Calculated properties

* Mg2RhN2 (I4/mmm), (110) surface plane: r²SCAN γ_surf 0.98 J/m²
* TaWTeSe3 (Pm): r2SCAN+rVV10 area-normalized exfoliation energy 23.6 meV Å⁻², energy per atom required to isolate a layer from the bulk 81 meV/atom, exfoliation energy from a more stable stacking 24.0 meV Å⁻²
* cadmium stannate (Cd2SnO4) (Pbam): r²SCAN shortest Sn–O distance 2.05 Å, shortest Cd–O distance 2.27 Å
* BaNiPuS4 (P-1): r²SCAN magnetization M 0.00 μB per atom
* RbNdW2O8 (C2/c), (20-1) surface, ending in O (out of 3 O) over 2 O (out of 3 O), W, O, RbNd, O, W, 3 O, 3 O and W, from the bulk band edges: r²SCAN (remark: 4f levels left out) VBM depth below vacuum 6.91 eV
* Yb2Pt(BO3)2 (P-1): r²SCAN local magnetic moment on Yb 0.77 Bohr magnetons, local magnetic moment on Pt 0.21 Bohr magnetons
* Zn2SiS4 (I-42m): r²SCAN slope of E_g versus pressure 117 meV/GPa, calculated band-gap deformation potential dE_g/d ln V -5.88 eV, modulus of hydrostatic compression 50.3 GPa
* Ca2Ag3Sn2 (C2/m): r²SCAN partial DOS of Ca 3d states at E_F per eV and Ca atom 0.25, partial DOS of Ag 4d states at E_F per eV and Ag atom 0.037, partial DOS of Sn 5s states at E_F per eV and Sn atom 0.028, partial DOS of Sn 5p states at E_F per eV and Sn atom 0.37
* PtScF6 (P-1): r²SCAN elastic stiffness constant C44 35.4 GPa, elastic stiffness constant C55 45.0 GPa, elastic stiffness constant C66 22.7 GPa, elastic stiffness constant C14 18.9 GPa, elastic stiffness constant C15 -3.9 GPa, elastic stiffness constant C16 4.7 GPa
* C8H10 (P21/c): r2SCAN+rVV10 shifted to the HSE06 gap refractive index n_b at 589 nm 1.63, n(589 nm) at 5° from the a axis 1.78, refractive index n for 589 nm light polarised almost normal to the a–b plane 1.88
* Bi2FeTe5 (P1): r2SCAN+rVV10 mean atomic volume 33.6 A^3/atom
* ordered Ta0.5Nb0.5 (Pm-3m): r²SCAN magnetization M 0.00 μB per atom
* PdIn6 (P4/mmm): MS-B86bl average DOS within approximately ±0.4 eV of the Fermi level 0.446 states/eV per atom
* monoclinic Ba2BiSbO6, p-type carriers: r2SCAN + spin-orbit coupling Seebeck coefficient α for a doping density of 1e+18/cm³ at 900 K 732 μV/K, Seebeck coefficient α for a doping density of 1e+19/cm³ at 900 K 533 μV/K, Seebeck coefficient α for a doping density of 1e+20/cm³ at 900 K 336 μV/K, Seebeck coefficient α for a doping density of 1e+21/cm³ at 900 K 142 μV/K
* CsCl-type LaZn, element: Zn: r2SCAN+rVV10, harmonic r2SCAN frequency of the lowest optical mode at Γ (negative values denote imaginary frequencies) 121 cm^-1, highest Γ-point phonon frequency without LO-TO splitting (r2SCAN) 121 cm^-1, r2SCAN minimum phonon frequency ω_min over cell-doubling modes (< 0 if imaginary) -23 cm^-1, phonon ω_min (r2SCAN, negative if imaginary, else 0) -23 cm^-1, maximum phonon wavenumber at the r2SCAN level 130 cm^-1
* zinc-blende cadmium telluride: r2SCAN+rVV10 phononic thermal conductivity κ_ph parallel to the crystallographic a axis at 300 K from the BTE at the r2SCAN level 5.39 W/(m K), κ_lat,b (300 K, BTE, r2SCAN) 5.39 W/(m K), κ_L along c at 300 K (r2SCAN-BTE) 5.39 W/(m K), mean free path above which phonons carry half of the heat at 300 K (Boltzmann transport, r²SCAN) 147.9 nm, r2SCAN-BTE orientationally averaged lattice thermal conductivity at 300 K in the isotopically pure limit 5.52 W/(m K), four-phonon scattering fraction for heat-carrying modes at 300 K from the Boltzmann transport equation with r2SCAN 36.6 % [observed: thermal conductivity = 0.06 W/(cm K), or 6 W/(m K) (298 K, approximate value), thermal conductivity = 7.5 W/(m K) (300 K)]
* Ru2Ir2Co (R3m): MACE-MPA-0 (machine-learned potential) lowest zone-centre optic mode frequency (negative when imaginary) 73.27 cm^-1
* Li2PtBr6 (P-31m), sheet, 2 layers: HSE06+D3 nearest-neighbor distance averaged over all atoms 2.519 Å, separation of the outermost nuclei along the surface normal 9.330 Å, average layer-to-layer distance 6.447 Å
* YAcNpO6 (P-31c): r2SCAN+U magnetization M 0.11 μB per atom
* Mo4CuAl3 (P3m1): r²SCAN D_calc 7.263 g cm⁻³, nearest-neighbor distance averaged over all atoms 2.700 Å, unit-cell parameter a 2.785 Å, c lattice constant 17.98 Å, avg. NN distance at the Mo site (12 neighbors) 2.800 Å
* Zr3Ru4Bi (P4/mmm), (001) surface plane: RPBE RPBE molecular adsorption energy of N2 -0.59 eV
* MnPt2Cu (I4/mmm): r²SCAN C_abs/V of a small sphere in water (400–700 nm) 13 μm²/μm³, C_abs/V of a small sphere in water (700–1350 nm) 4.8 μm²/μm³
* zinc tantalate (ZnTa2O6) (P321): r²SCAN E(VB) − E(VB−1) 0.01 eV
* Ba8Rh3Pt (R-3m): r2SCAN+rVV10 mean Bader charge on barium atoms 0.86 e, mean Bader charge on rhodium atoms -1.73 e, mean Bader charge on platinum atoms -1.66 e
* TiBi2 (Pnma), on the lattice of HfBi2: BEEF-vdW average DOS within approximately ±0.4 eV of the Fermi level 0.777 states/eV per atom
* Co3Si (Fm-3m): r²SCAN maximum magnetic moment on an individual atom 1.81 Bohr magnetons, magnetic polarization J 1.18 T, Fermi-level spin polarization magnitude 53 %, energy by which FM order is favored over the best competing order 133 meV per magnetic atom
* FeNpI6 (P-31m): r2SCAN+U+rVV10 hole eff. mass (ab plane) 2.5 m_e, hole mass parallel to the c-axis 8.7 m_e
* Li2PbGeS3Se (Cm), (010) surface plane, film 18.4 angstroms in thickness: HSE03 calculated E_g^dir 2.798 eV
* La6CrGe2S14 (P1): r²SCAN elastic stiffness constant C24 0.3 GPa, elastic stiffness constant C25 -2.5 GPa, elastic stiffness constant C26 -1.5 GPa, elastic stiffness constant C34 -1.0 GPa, elastic stiffness constant C35 1.5 GPa, elastic stiffness constant C36 1.2 GPa
* Ca2Ge (Pnma), at 300 K: r²SCAN a-axis phonon thermal conductivity κ_ph 1.8 W/(m K), LTC along the b-axis 1.9 W/(m K), κ_L along c 1.7 W/(m K)
* (NH4)2Mg3(SO4)3(OH)2·2H2O (Cmc21): HSE calculated E_g^dir 7.23 eV, calculated electronic band gap E_g with SOC included 7.23 eV
* Ag5PdF8 (I-4): r²SCAN mean Bader charge on silver atoms 0.87 e, mean Bader charge on palladium atoms 1.17 e, mean Bader charge on fluorine atoms -0.69 e